DFT results

At the r²SCAN+rVV10 level, rhodium(001)/orthorhombic perovskite-type lanthanum scandate (010) (remark: this method failed a lab check: a work of adhesion's change between two substrates) shows a contact angle (CA) of 116 °.

According to r2SCAN meta-GGA, Hf2NbAu [P4/mmm] has a ΔEf of -0.29 eV per atom.

At the r²SCAN+rVV10 level, CuP4Se3Cl [P21/c] shows an electron effective mass of 3.90 m_e.

At the r²SCAN with HSE06 band edges level, carbon-site silicon (Si_{C}) in rhombohedral aluminum carbide [R-3m] (site 3a at 0 0 0, in the growth that favours it most) shows a defect formation enthalpy with the Fermi energy at midgap of 1.48 eV.

At the rigid-ion Morse (force field) level, CaZn2O3 [Immm] shows a min. optical phonon freq. at Γ (imag. as negative) of -52.26 cm-1.

Measurements on ZrAg (P4/nmm) find a = 3.468, c = 6.603 Å (diffraction). According to optB88-vdW, B11 ZrAg [P4/nmm] has a length of lattice vector a of 3.489 Å and a c-axis lattice parameter of 6.606 Å.

According to HSE06 hybrid DFT, F on Te's site in Cu2Ga2Te3S [C2] (site 2a at 0 0.73 0) has a transition level (1+/1-) above Ev of 0.76 eV and a transition level (1+/1-) below Ec of 0.71 eV.

At the PBEsol+DMFT at 600 K with a fixed double counting, paramagnetic level, VRuAs [P-62m] (double counting: fixed, bands: pbesol, kelvin: 600) shows a theoretical paramagnetic-phase band gap from dynamical mean-field theory of 0.0 eV, an effective mass enhancement from dynamical mean-field theory of 2.54, a DMFT Sommerfeld coefficient Cel/T per formula unit of 42.6 mJ/(mol K²), a largest dynamically screened local magnetic moment along a single axis in the paramagnetic phase (DMFT) of 1.38 Bohr magnetons and a largest equal-time local moment ⟨m_z²⟩^(1/2) from dynamical mean-field theory (DMFT) of 2.28 Bohr magnetons.

According to r2SCAN meta-GGA, NbMo2 [I4/mmm] has an average partial charge on niobium by Bader partitioning of 0.61 e and an average partial charge on molybdenum by Bader partitioning of -0.31 e.

At the r²SCAN+rVV10 level, C15H22O2 [C2] shows a mean Bader atomic volume of carbon of 9.0 Å^3, a mean Bader atomic volume of hydrogen of 6.4 Å^3 and a mean Bader atomic volume of oxygen of 18.0 Å^3.

Experimentally, Ar (fcc, Fm-3m) has a band gap of 14.2 eV. According to HSE06+D3, hcp argon has a theoretical energy gap of 10.20 eV.

At the r2SCAN meta-GGA level, Co2Ni3Cu(100) [P4/mmm] (Co2Cu-terminated, with 3 Ni beneath) shows an E_vac − EF of 4.44 eV.

According to r2SCAN meta-GGA, Mg4SnGe [R-3m] has a √⟨u²⟩ per Cartesian component for Mg at 0 K of 0.061 Å, a √⟨u²⟩ per Cartesian component for Sn at 0 K of 0.039 Å and a √⟨u²⟩ per Cartesian component for Ge at 0 K of 0.044 Å.

According to HSE06 hybrid DFT, Ir6SiGe [I-42m] has a min. optical phonon freq. at Γ (imag. as negative) of 68.78 cm-1.

At the r²SCAN+U+rVV10 level, Fe3Cl8 [C2/m] shows a me* (DOS) of 18 m_e, an effective density of states in the conduction band at 300 K of 1.9e+21 cm^-3, a splitting between the lowest CB and the next like-spin CB of 0.00 eV, a m*_DOS,h of 19 m_e, a Nv at 300 K of 2e+21 cm^-3 and a separation of the two highest valence bands in the VBM spin channel of 0.30 eV.

According to r2SCAN meta-GGA, Ba4O3 [P-43m] has a min. optical phonon freq. at Γ (imag. as negative) of 75.01 cm-1, a mean κ_lat (T = 300 K) of 5.950 W/(m K) and a κl,avg (300 K, no isotope scattering) of 5.984 W/(m K).